B2AsSb (space group P-4m2)
functional: DFT (PBEsol)
minimum optical phonon frequency ω_min at the Γ point (imaginary modes negative): 152.2 1/cm
linear CTE α_avg (300 K): 4.412 ppm/°C
in-plane (⊥ c) coefficient of linear thermal expansion at 300 K: 4.515 ppm/°C
CTE ∥ c at 300 K: 4.207 ppm/°C
Grüneisen constant γ at 300 K: 0.834
Cp at 300 K: 72.40 J/(mol K)

TiAuGa (space group F-43m)
functional: DFT (PBEsol)
minimum optical phonon frequency ω_min at the Γ point (imaginary modes negative): 182.9 1/cm
linear CTE α_avg (300 K): 8.543 ppm/°C
Grüneisen constant γ at 300 K: 1.591
Cp at 300 K: 71.01 J/(mol K)
S(298.15 K): 98.64 J/(mol K)
birefringence Δn (ne − no): 0.000

BaAs₂Bi (space group No. 12)
functional: DFT (r2SCAN)
minimum optical phonon frequency ω_min at the Γ point (imaginary modes negative): 15.36 1/cm
linear CTE α_avg (300 K): 17.03 ppm/°C
Grüneisen constant γ at 300 K: 1.294
Cp at 300 K: 99.08 J/(mol K)
S(298.15 K): 189.24 J/(mol K)

Nb3Cu (space group Pm-3n)
functional: PET-OMAD-S (machine-learned potential)
minimum optical phonon frequency ω_min at the Γ point (imaginary modes negative): 69.25 1/cm
linear CTE α_avg (300 K): 12.30 ppm/°C
Grüneisen constant γ at 300 K: 2.268
Cp at 300 K: 99.04 J/(mol K)
S(298.15 K): 157.04 J/(mol K)

MgCd₂SeTe₂ (space group No. 156)
functional: PET-OMAD-S (machine-learned potential)
minimum optical phonon frequency ω_min at the Γ point (imaginary modes negative): 25.81 1/cm
linear CTE α_avg (300 K): 4.029 ppm/°C
Grüneisen constant γ at 300 K: 0.388
Cp at 300 K: 144.36 J/(mol K)
S(298.15 K): 260.76 J/(mol K)

SnGe2SiO8 (space group C2/m)
functional: DFT (r2SCAN)
minimum optical phonon frequency ω_min at the Γ point (imaginary modes negative): 167.4 1/cm
linear CTE α_avg (300 K): 4.907 ppm/°C
Grüneisen constant γ at 300 K: 1.228
Cp at 300 K: 200.6 J/(mol K)
S(298.15 K): 156.5 J/(mol K)

Ta₃Ir (space group No. 223)
functional: PET-OMAD-S (machine-learned potential)
minimum optical phonon frequency ω_min at the Γ point (imaginary modes negative): 102.1 1/cm
linear CTE α_avg (300 K): 5.668 ppm/°C
Grüneisen constant γ at 300 K: 1.683
Cp at 300 K: 97.16 J/(mol K)
S(298.15 K): 151.48 J/(mol K)

MgHf3N4 (space group Pm-3m)
functional: PET-OMAD-S (machine-learned potential)
minimum optical phonon frequency ω_min at the Γ point (imaginary modes negative): 144.8 1/cm
linear CTE α_avg (300 K): 7.171 ppm/°C
Grüneisen constant γ at 300 K: 1.666
Cp at 300 K: 154.00 J/(mol K)
S(298.15 K): 151.12 J/(mol K)

MgSnPSb (space group No. 24)
functional: DFT (PBEsol)
minimum optical phonon frequency ω_min at the Γ point (imaginary modes negative): 53.82 1/cm
linear CTE α_avg (300 K): 2.773 ppm/°C
Grüneisen constant γ at 300 K: 0.291
Cp at 300 K: 92.56 J/(mol K)
S(298.15 K): 142.40 J/(mol K)

InAsO₄ (space group No. 63)
functional: PET-OMAD-S (machine-learned potential)
minimum optical phonon frequency ω_min at the Γ point (imaginary modes negative): 82.04 1/cm
linear CTE α_avg (300 K): 4.641 ppm/°C
Grüneisen constant γ at 300 K: 0.422
Cp at 300 K: 111.90 J/(mol K)
S(298.15 K): 121.26 J/(mol K)
lab value: InAsO4 (phase not stated): heat capacity = 119.32 J/(mol K) (298 K)

NiIr₂ (space group No. 164)
functional: DFT (r2SCAN)
minimum optical phonon frequency ω_min at the Γ point (imaginary modes negative): 94.20 1/cm
linear CTE α_avg (300 K): 7.337 ppm/°C
in-plane (⊥ c) coefficient of linear thermal expansion at 300 K: 7.053 ppm/°C
CTE ∥ c at 300 K: 7.906 ppm/°C
Grüneisen constant γ at 300 K: 2.316
Cp at 300 K: 74.64 J/(mol K)

TaRhPt2 (space group P4/mmm)
functional: DFT (r2SCAN)
minimum optical phonon frequency ω_min at the Γ point (imaginary modes negative): 88.81 1/cm
linear CTE α_avg (300 K): 8.406 ppm/°C
Grüneisen constant γ at 300 K: 2.756
Cp at 300 K: 99.16 J/(mol K)
S(298.15 K): 152.60 J/(mol K)

PtBiS (space group No. 198)
functional: PET-OMAD-S (machine-learned potential)
minimum optical phonon frequency ω_min at the Γ point (imaginary modes negative): 54.58 1/cm
linear CTE α_avg (300 K): 8.990 ppm/°C
Grüneisen constant γ at 300 K: 1.552
Cp at 300 K: 72.06 J/(mol K)
S(298.15 K): 114.51 J/(mol K)

CuNi2Al3 (space group P4/mmm)
functional: DFT (PBEsol)
minimum optical phonon frequency ω_min at the Γ point (imaginary modes negative): 134.1 1/cm
linear CTE α_avg (300 K): 12.96 ppm/°C
Grüneisen constant γ at 300 K: 1.975
Cp at 300 K: 138.72 J/(mol K)
S(298.15 K): 160.80 J/(mol K)

YIn₂AlN₄ (space group No. 82)
functional: DFT (r2SCAN)
minimum optical phonon frequency ω_min at the Γ point (imaginary modes negative): 137.4 1/cm
linear CTE α_avg (300 K): 3.374 ppm/°C
Grüneisen constant γ at 300 K: 0.714
Cp at 300 K: 150.00 J/(mol K)
S(298.15 K): 154.00 J/(mol K)

Ba₂HfPtO₆ (space group No. 225)
functional: DFT (PBEsol)
minimum optical phonon frequency ω_min at the Γ point (imaginary modes negative): 116.8 1/cm
⟨ε∞⟩: 5.860
linear CTE α_avg (300 K): 6.883 ppm/°C
Grüneisen constant γ at 300 K: 1.504
Cp at 300 K: 204.1 J/(mol K)
S(298.15 K): 236.3 J/(mol K)

CaSnTi2O6 (space group Amm2)
functional: PET-OMAD-S (machine-learned potential)
minimum optical phonon frequency ω_min at the Γ point (imaginary modes negative): 104.5 1/cm
linear CTE α_avg (300 K): 8.587 ppm/°C
Grüneisen constant γ at 300 K: 0.746
Cp at 300 K: 198.1 J/(mol K)
S(298.15 K): 205.1 J/(mol K)

LaPtSb (space group No. 216)
functional: PET-OMAD-S (machine-learned potential)
minimum optical phonon frequency ω_min at the Γ point (imaginary modes negative): 89.80 1/cm
linear CTE α_avg (300 K): 14.77 ppm/°C
Grüneisen constant γ at 300 K: 2.704
Cp at 300 K: 75.84 J/(mol K)
S(298.15 K): 138.24 J/(mol K)

TiSiO₄ (space group No. 65)
functional: PET-OMAD-S (machine-learned potential)
minimum optical phonon frequency ω_min at the Γ point (imaginary modes negative): 141.7 1/cm
linear CTE α_avg (300 K): 5.364 ppm/°C
Grüneisen constant γ at 300 K: 1.274
Cp at 300 K: 101.40 J/(mol K)
S(298.15 K): 75.90 J/(mol K)

CaPtP (space group P63/mmc)
functional: DFT (PBEsol)
minimum optical phonon frequency ω_min at the Γ point (imaginary modes negative): 58.20 1/cm
linear CTE α_avg (300 K): 10.74 ppm/°C
Grüneisen constant γ at 300 K: 1.452
Cp at 300 K: 71.28 J/(mol K)
S(298.15 K): 104.07 J/(mol K)

CoGaSn (space group No. 216)
functional: DFT (r2SCAN)
minimum optical phonon frequency ω_min at the Γ point (imaginary modes negative): 154.0 1/cm
linear CTE α_avg (300 K): 12.93 ppm/°C
Grüneisen constant γ at 300 K: 1.959
Cp at 300 K: 74.40 J/(mol K)
S(298.15 K): 108.60 J/(mol K)

MgYPdAg (space group F-43m)
functional: PET-OMAD-S (machine-learned potential)
minimum optical phonon frequency ω_min at the Γ point (imaginary modes negative): 73.11 1/cm
linear CTE α_avg (300 K): 18.01 ppm/°C
Grüneisen constant γ at 300 K: 2.120
Cp at 300 K: 99.44 J/(mol K)
S(298.15 K): 168.24 J/(mol K)

Nb₃Au (space group No. 123)
functional: DFT (PBEsol)
minimum optical phonon frequency ω_min at the Γ point (imaginary modes negative): 117.0 1/cm
linear CTE α_avg (300 K): 7.837 ppm/°C
Grüneisen constant γ at 300 K: 1.926
Cp at 300 K: 99.04 J/(mol K)
S(298.15 K): 148.48 J/(mol K)

HgTe (space group No. 154)
functional: DFT (r2SCAN)
minimum optical phonon frequency ω_min at the Γ point (imaginary modes negative): 19.68 1/cm
linear CTE α_avg (300 K): 29.34 ppm/°C
in-plane (⊥ c) coefficient of linear thermal expansion at 300 K: 30.19 ppm/°C
CTE ∥ c at 300 K: 27.65 ppm/°C
Grüneisen constant γ at 300 K: 0.923
Cp at 300 K: 50.24 J/(mol K)
lab value: HgTe (F-43m): linear thermal expansion coefficient = 4.7 10⁻⁶/K (300 K, handbook value), linear thermal expansion coefficient = 4.8 10⁻⁶/K (300 K), Grüneisen parameter = 0.46 (high-temperature value, thermal expansion), heat capacity = 53.8 J/(mol K) (300 K)

Ca2MgS3 (space group P-3m1)
functional: PET-OMAD-S (machine-learned potential)
minimum optical phonon frequency ω_min at the Γ point (imaginary modes negative): 126.6 1/cm
linear CTE α_avg (300 K): 14.77 ppm/°C
in-plane (⊥ c) coefficient of linear thermal expansion at 300 K: 17.01 ppm/°C
CTE ∥ c at 300 K: 10.29 ppm/°C
Grüneisen constant γ at 300 K: 1.529
Cp at 300 K: 140.34 J/(mol K)

chalcopyrite BeSiAs2 (space group I-42d)
functional: PET-OMAD-S (machine-learned potential)
minimum optical phonon frequency ω_min at the Γ point (imaginary modes negative): 111.9 1/cm
linear CTE α_avg (300 K): 4.745 ppm/°C
Grüneisen constant γ at 300 K: 0.601
Cp at 300 K: 82.16 J/(mol K)
S(298.15 K): 94.64 J/(mol K)

pyrite-type MgO₂
functional: DFT-LDA
minimum optical phonon frequency ω_min at the Γ point (imaginary modes negative): 219.3 1/cm
linear CTE α_avg (300 K): 7.720 ppm/°C
Grüneisen constant γ at 300 K: 1.106
Cp at 300 K: 53.19 J/(mol K)
S(298.15 K): 40.71 J/(mol K)

TiPdSi (space group No. 216)
functional: DFT (PBEsol)
minimum optical phonon frequency ω_min at the Γ point (imaginary modes negative): 265.4 1/cm
linear CTE α_avg (300 K): 7.101 ppm/°C
Grüneisen constant γ at 300 K: 1.510
Cp at 300 K: 67.41 J/(mol K)
S(298.15 K): 75.84 J/(mol K)

GaAl₅P₆ (space group No. 21)
functional: PET-OMAD-S (machine-learned potential)
minimum optical phonon frequency ω_min at the Γ point (imaginary modes negative): 106.0 1/cm
linear CTE α_avg (300 K): 3.074 ppm/°C
Grüneisen constant γ at 300 K: 0.446
Cp at 300 K: 251.3 J/(mol K)
S(298.15 K): 268.6 J/(mol K)

CdO (space group No. 136)
functional: PET-OMAD-S (machine-learned potential)
minimum optical phonon frequency ω_min at the Γ point (imaginary modes negative): 29.83 1/cm
linear CTE α_avg (300 K): 0.238 ppm/°C
Grüneisen constant γ at 300 K: 0.028
Cp at 300 K: 42.86 J/(mol K)
S(298.15 K): 60.30 J/(mol K)
lab value: CdO (B1, Fm-3m): heat capacity = 43.43 J/(mol K) (298 K); CdO (NaCl type, Fm-3m): linear thermal expansion coefficient = 13.2 10⁻⁶/K (mean coefficient on heating, labelled alpha-1000); CdO (rock-salt): standard entropy = 54.8 J/(mol K) (298 K)

Ga₃AlBAs₅ (space group No. 44)
functional: DFT (PBEsol)
minimum optical phonon frequency ω_min at the Γ point (imaginary modes negative): 59.58 1/cm
linear CTE α_avg (300 K): 4.745 ppm/°C
Grüneisen constant γ at 300 K: 0.628
Cp at 300 K: 223.4 J/(mol K)
S(298.15 K): 298.7 J/(mol K)

MnCo (space group P-6m2)
functional: DFT (PBEsol)
minimum optical phonon frequency ω_min at the Γ point (imaginary modes negative): 223.5 1/cm
linear CTE α_avg (300 K): 7.860 ppm/°C
in-plane (⊥ c) coefficient of linear thermal expansion at 300 K: 6.405 ppm/°C
CTE ∥ c at 300 K: 10.77 ppm/°C
Grüneisen constant γ at 300 K: 1.885
Cp at 300 K: 46.90 J/(mol K)